Q: What does PBEsol+DMFT give for a V₄In₂CN(10-10) slab in P-3m1 (10.3 Å film)?
A: The electronic heat capacity coefficient γ is 27.816 mJ/(mol K²).

Task: estimate the PBEsol+DMFT result for Ti₄Fe₅Ga in P4/mmm.
Answer: electronic heat capacity coefficient γ 9.61 mJ/(mol K²)

Q: What does DFT-PBEsol give for YScP₂ in P4/mmm?
A: The mean linear thermal expansion coefficient at 300 K is 9.634 10⁻⁶/K, the mean Grüneisen parameter at 300 K is 1.494, the heat capacity at constant pressure at 300 K is 91.00 J/(mol K) and the entropy at 298.15 K is 103.04 J/(mol K).

Task: estimate the PBEsol+DMFT result for NbBSe in R-3m.
Answer: electronic heat capacity coefficient γ 1.779 mJ/(mol K²)

Task: estimate the PBEsol+DMFT result for YMo2Al4 in I4/mmm.
Answer: electronic heat capacity coefficient γ 9.569 mJ/(mol K²)

Task: estimate the DFT-r2SCAN result for Ti2Nb5Rh in Pbam.
Answer: energy above hull 67 meV/atom, cohesive energy 6.05 eV/atom, states at Fermi level 1.19 per eV per atom, unenhanced Sommerfeld coefficient 22.40 mJ/(mol K²) and density 8.08 g/cm³

Q: What does PBEsol+DMFT give for VMo₃Se₆Te₂ in P3m1?
A: The electronic heat capacity coefficient γ is 20.59 mJ/(mol K²).

Q: What does a learned potential, harmonic, on a structure that the potential relaxed and DFT didn't give for CoPdAs₄ in P2/m?
A: The ratio of the lowest phonon gap's upper edge to its lower (1 if there is no gap) by a learned potential is 1.05, the zero-point energy by a learned potential is 36.7 meV per atom and the vibrational entropy at 298 K by a learned potential is 175.2 J/(mol K).

Q: What does r2SCAN+rVV10 give for La2AuN in Pnma?
A: The energy above hull is 75 meV/atom, the cohesive energy is 5.42 eV/atom, the states at Fermi level is 0.47 per eV per atom, the unenhanced Sommerfeld coefficient is 4.40 mJ/(mol K²), the density is 8.05 g/cm³ and the formation energy with spin-orbit coupling is -1.164 eV/atom.

Q: What does PBEsol+DMFT give for VSnS2Te2 in P3m1?
A: The electronic heat capacity coefficient γ is 21.024 mJ/(mol K²).

Task: estimate the PBEsol+DMFT result for NbCo3 in R-3m.
Answer: electronic heat capacity coefficient γ 11.532 mJ/(mol K²)

Q: What does r2SCAN+U give for Ba₄TiRe₂O₁₂ in R-3m?
A: The energy above hull is 6 meV/atom, the states at Fermi level is 0.27 per eV per atom, the unenhanced Sommerfeld coefficient is 12.0 mJ/(mol K²), the density is 7.43 g/cm³ and the formation energy with spin-orbit coupling is -2.806 eV/atom.

Task: estimate the DFT-r2SCAN result for SrTl₂P₂ in P6₃/mmc.
Answer: entropy at 298.15 K 201.35 J/(mol K)

Q: What does PBEsol+DMFT give for VPdGeSi in Pmn2₁?
A: The electronic heat capacity coefficient γ is 12.840 mJ/(mol K²).

Q: What does DFT-r2SCAN give for SrCa4Ir in Immm?
A: The energy above hull is 48 meV/atom, the cohesive energy is 3.06 eV/atom, the states at Fermi level is 0.77 per eV per atom, the unenhanced Sommerfeld coefficient is 10.92 mJ/(mol K²), the density is 3.18 g/cm³ and the formation energy with spin-orbit coupling is -0.172 eV/atom.

Task: estimate the PBEsol+DMFT result for MgLaCo₂P₂ in P-3m1.
Answer: electronic heat capacity coefficient γ 10.158 mJ/(mol K²)

Q: What does DFT-r2SCAN give for LaRuSn in Pnma?
A: The energy above hull is 42 meV/atom, the cohesive energy is 5.08 eV/atom, the states at Fermi level is 0.61 per eV per atom, the unenhanced Sommerfeld coefficient is 4.32 mJ/(mol K²), the density is 8.51 g/cm³ and the formation energy with spin-orbit coupling is -0.585 eV/atom.

Task: estimate the DFT-r2SCAN result for La₂Co₁₂As₇ in P-6.
Answer: energy above hull 97 meV/atom, cohesive energy 4.38 eV/atom, states at Fermi level 0.44 per eV per atom, unenhanced Sommerfeld coefficient 22.1 mJ/(mol K²) and density 8.51 g/cm³

In experiments on CdO (monteponite, Fm-3m), the standard entropy is 54.8 J/(mol K) (298.15 K).
Q: What does DFT-r2SCAN give for cadmium oxide (CdO) in I4/mcm?
A: The vibrational entropy (50 K) is 6.6 J/(mol K), the vibrational entropy (100 K) is 19.0 J/(mol K), the vibrational entropy (200 K) is 40.6 J/(mol K), the vibrational entropy (298 K) is 57.0 J/(mol K), the vibrational entropy (600 K) is 89.4 J/(mol K) and the vibrational entropy (1000 K) is 114.2 J/(mol K).

Q: What does DFT-r2SCAN give for CoNi in R-3m?
A: The energy above hull is 35 meV/atom, the cohesive energy is 4.68 eV/atom, the states at Fermi level is 0.91 per eV per atom, the unenhanced Sommerfeld coefficient is 4.32 mJ/(mol K²) and the density is 9.22 g/cm³.

Q: What does DFT-r2SCAN give for Zr₂V₃Ni in R-3m?
A: The energy above hull is 35 meV/atom, the cohesive energy is 5.13 eV/atom, the states at Fermi level is 0.98 per eV per atom, the unenhanced Sommerfeld coefficient is 13.86 mJ/(mol K²) and the density is 6.85 g/cm³.

Q: What does DFT-r2SCAN give for TiPdPtCu in I-4m2?
A: The energy above hull is 0.0 meV/atom, the cohesive energy is 5.28 eV/atom, the states at Fermi level is 0.43 per eV per atom, the unenhanced Sommerfeld coefficient is 4.08 mJ/(mol K²), the density is 12.12 g/cm³ and the formation energy with spin-orbit coupling is -0.681 eV/atom.

Task: estimate the DFT-r2SCAN result for Y₄PtAsSe₂ in P2/m.
Answer: energy above hull 60 meV/atom, cohesive energy 5.55 eV/atom, states at Fermi level 0.60 per eV per atom, unenhanced Sommerfeld coefficient 11.28 mJ/(mol K²), density 6.63 g/cm³ and formation energy with spin-orbit coupling -1.787 eV/atom

Q: What does r2SCAN+rVV10 give for Ga4GeSb2Se in I-42m?
A: The isochoric heat capacity (50 K) is 68.8 J/(mol K), the isochoric heat capacity (100 K) is 132.8 J/(mol K), the isochoric heat capacity (200 K) is 176.8 J/(mol K), the isochoric heat capacity (298 K) is 188.8 J/(mol K), the isochoric heat capacity (600 K) is 196.8 J/(mol K) and the isochoric heat capacity (1000 K) is 198.4 J/(mol K).

Task: estimate the PBEsol+DMFT result for a film with its surfaces parallel to the (101) planes of CoIn₂ (about 8 Å thick).
Answer: electronic heat capacity coefficient γ 12.222 mJ/(mol K²)

Q: What does DFT-r2SCAN give for Cu₁₇In₂ in R-3m?
A: The energy above hull is 82 meV/atom, the cohesive energy is 3.67 eV/atom, the states at Fermi level is 0.32 per eV per atom, the unenhanced Sommerfeld coefficient is 14.2 mJ/(mol K²) and the density is 8.85 g/cm³.

Q: What does DFT-r2SCAN give for Ba₃Ga₂Ge₂ in C2/m?
A: The energy above hull is 84 meV/atom, the cohesive energy is 3.39 eV/atom, the states at Fermi level is 0.52 per eV per atom, the unenhanced Sommerfeld coefficient is 8.54 mJ/(mol K²) and the density is 5.25 g/cm³.

Q: What does DFT-r2SCAN give for ScGaSi in C2/m?
A: The energy above hull is 47 meV/atom, the cohesive energy is 4.41 eV/atom, the states at Fermi level is 0.28 per eV per atom, the unenhanced Sommerfeld coefficient is 1.95 mJ/(mol K²) and the density is 4.67 g/cm³.

Experiment gives PtTe2 (P-3m1) a standard entropy of 28.92 cal/(mol K) (298 K). Experiment gives PtTe2 (moncheite, P-3m1) a heat capacity of 75.4 J/(mol K) (298 K).
Task: estimate the DFT-PBEsol result for PtTe2 in Pa-3.
Answer: lowest optical phonon at the zone centre (negative if imaginary) 48.59 cm⁻¹, heat capacity at constant pressure at 300 K 74.13 J/(mol K) and entropy at 298.15 K 134.64 J/(mol K)

Q: What does DFT-r2SCAN give for RbV₅S₈ in Cm?
A: The vibrational entropy (50 K) is 25 J/(mol K), the vibrational entropy (100 K) is 98 J/(mol K), the vibrational entropy (200 K) is 252 J/(mol K), the vibrational entropy (298 K) is 370 J/(mol K), the vibrational entropy (600 K) is 598 J/(mol K) and the vibrational entropy (1000 K) is 774 J/(mol K).

In experiments on CuInSe2 (I-42d), the linear thermal expansion coefficient is 6.6 10⁻⁶/K and the standard entropy is 158.2 J/(mol K) (298.15 K, adiabatic calorimetry).
Q: What does DFT-PBEsol give for copper indium diselenide (CuInSe2) in P-4m2?
A: The lowest optical phonon at the zone centre (negative if imaginary) is 49.93 cm⁻¹, the mean linear thermal expansion coefficient at 300 K is 6.954 10⁻⁶/K, the mean Grüneisen parameter at 300 K is 0.804, the heat capacity at constant pressure at 300 K is 96.00 J/(mol K) and the entropy at 298.15 K is 158.40 J/(mol K).

Task: estimate the PBEsol+DMFT result for Co₂PtPd in Pmmm.
Answer: electronic heat capacity coefficient γ 113.24 mJ/(mol K²)